Calculated properties

PET-OMAD-S (machine-learned potential) gives Rb2K2AuBr2Cl [P2/m] an average volume per atom of 36.8 Å^3/atom.
DFT (r2SCAN) predicts that Hf<sub>4</sub>RhPd<sub>3</sub> [Pm] has a density of electronic states at ε<sub>F</sub> of 0.69 per eV per atom.
HSE06+D3 predicts that metacinnabar (mercuric sulfide) has an average volume per atom of 24.9 Å^3/atom. Experiment gives it a volume of 25.05 Å³/atom (diffraction).
DFT (r2SCAN) gives CrV<sub>3</sub>S<sub>6</sub> [P6<sub>3</sub>22] a formation energy per atom of -1.13 eV per atom.